Formula	Symmetry	System	Method	Remark	Result	experiment
Ti2ZrZn	P4mm	-	vdW-DF3-opt2	-	V/N 17.5 Å^3/atom	-
KCl(100)/CaTe(100) heterointerface	-	-	r2SCAN+rVV10 with HSE06 band edges	-	VBO (KCl − CaTe) -4.30 eV; CBO (KCl − CaTe) 0.266 eV	-
Bi4O5S	Pbcn	-	r2SCAN meta-GGA	-	ρ 8.41 g/cm3; energy relative to the most stable decomposition products 20 meV/atom; E_coh per atom 3.77 eV/atom	-
Sr3BiO5	P1	-	PET-MAD, harmonic, on a structure that the potential relaxed and DFT didn't	-	MLIP-predicted lowest ω_opt(Γ) (< 0 if imaginary) 49 cm-1; maximum phonon frequency at Γ from a machine-learned interatomic potential (no NAC) 645 cm-1; MLIP-predicted frequency of the softest cell-doubling mode (negative for an unstable mode) 33 cm-1; largest imaginary phonon frequency from a machine-learning potential (given as negative, 0 if none) 0 cm-1; highest phonon wavenumber calculated with a machine-learning force field 652 cm-1; average vibrational frequency calculated with a machine-learned force field 255 cm-1	-
Na2Mn2OSe2	I4/mmm	-	r2SCAN meta-GGA	-	average Bader charge of Na 0.85 e; average Bader charge of Mn 1.25 e; average Bader charge of O -1.43 e; average Bader charge of Se -1.39 e	-
KNaMnH9	Pnma	-	r2SCAN meta-GGA	-	dNN(Mn–H) 1.51 Å; dNN(Na–H) 2.34 Å; dNN(K–H) 2.70 Å	-
Cu2CdSiSe3S	Cm	-	r2SCAN meta-GGA	-	Fröhlich coupling constant α for electrons 0.288; stabilisation energy of the electron polaron 7.5 meV; conduction-band polaron mass 0.14 m_e; Fröhlich α (holes) 0.682; stabilisation energy of the hole polaron 18 meV	-
MnCo2Ga3	P4/mmm	-	SevenNet-0 (machine-learned potential)	doubtful: it relaxed to a cell whose proportions differ from the given one's by over 8%	C44 93.70 GPa; polycrystalline Poisson's ratio ν (Hill average) 0.323; polycrystalline longitudinal sound velocity 4.692 km s⁻¹; isotropic aggregate VS 2.400 km s⁻¹; elastic Debye temperature θD 345.6 K	-
BiVO2(SeO3)2	P21/c	-	r2SCAN0	-	heat of formation -1.39 eV/atom	-
HfZrTi2N4	P2/m	-	r2SCAN meta-GGA	-	dNN(Ti–N) 2.16 Å; dNN(Hf–N) 2.22 Å; dNN(Zr–N) 2.25 Å	-
YPd8Al4	I4/mmm	-	r2SCAN meta-GGA	-	V/N 15.6 Å^3/atom	-
SrLa2P	R3m	-	r2SCAN+rVV10	-	C_abs/V of a small sphere in water (400–700 nm) 27 μm²/μm³; C_abs/V of a small sphere in water (700–1350 nm) 9.4 μm²/μm³	-
Cu12Al3Si	P4/mmm	-	r2SCAN meta-GGA	-	bulk elastic modulus 155 GPa	-
ZrTiSe4	P2/m	+3% biaxial strain in the (100) plane	vdW-DF2	-	V/N 27.9 Å^3/atom	unstrained ZrTiSe4 (P2/m): volume 23.13 Å³/atom (diffraction)
Ca2Pd4Ga5	Fmmm	-	r2SCAN meta-GGA	-	unscreened plasma energy of the conduction electrons 4.43 eV; minimum unscreened plasma energy over polarizations 3.84 eV; position of the lowest plasmon resonance 12.75 eV; −Re(ε)/Im(ε) at a wavelength of 633 nm 0.44; solar absorptivity of the opaque material 37 %; visible light transmission (VLT) through a 10 nm film 35 %	-
Li6WP4	P63mc	-	r2SCAN meta-GGA	-	energy above the hull (EAH) 9 meV/atom; E_coh per atom 3.50 eV/atom; ρ 2.99 g/cm3; E_form (SOC) -0.681 eV/atom	-
CaMnP2O7 (calcium manganese pyrophosphate)	P-1	-	r2SCAN+U	-	stiffness matrix element C11 158 GPa; stiffness matrix element C12 56.5 GPa; stiffness matrix element C13 47.3 GPa; stiffness matrix element C22 77.3 GPa; stiffness matrix element C23 45.0 GPa; stiffness matrix element C33 175 GPa	-
ScMg2Pt3	P4/mmm	-	r2SCAN meta-GGA	-	V/N 16.3 Å^3/atom	-
KB21H18	C2	electron trapped by its own lattice distortion	r2SCAN meta-GGA	the carrier may be free	trapping energy 0.60 eV; depth of the level below the bottom of the conduction band 1.25 eV; distortion energy E_dist 0.65 eV	-
Ca(BF4)3	P63/m	-	HSE06 hybrid DFT	-	largest sphere-integrated F moment magnitude 0.16 μB	-
Sr2Co4GaSi3	P4mm	-	r2SCAN meta-GGA	-	EFG Vzz (Ga) 5.26 ×10²¹ V/m²; EFG asymmetry (Ga) 0.00; Ga quadrupolar coupling magnitude 21.8 MHz; maximum gallium nuclear quadrupole resonance (NQR) frequency 10.9 MHz	-
weberite-type Na2Te2O7	-	-	r2SCAN + SOC	The holes are so heavy that they may hop rather than move in bands, which the calculation assumes	undoped thermopower at 900 K with ∇T along a -879 uV/K; undoped b-axis Seebeck coefficient at 900 K -762 uV/K; c-axis Seebeck coefficient αc (undoped, T = 900 K) -836 uV/K	-
Hf8In4N5	P-6m2	-	r2SCAN meta-GGA	-	shear modulus μ 98 GPa; E-modulus 243 GPa	-
Ti6ON2	P-31m	-	r2SCAN, harmonic	-	phonon cutoff frequency from r2SCAN 577 cm-1; lowest phonon frequency at cell-doubling wave vectors from r2SCAN (negative values denote imaginary modes) 82 cm-1; r2SCAN ratio of the top to the bottom of the first phonon gap (1 if gapless) 1.14; volumetric heat capacity at 298 K in the harmonic approximation (r2SCAN) 2.689 MJ/(m³·K)	-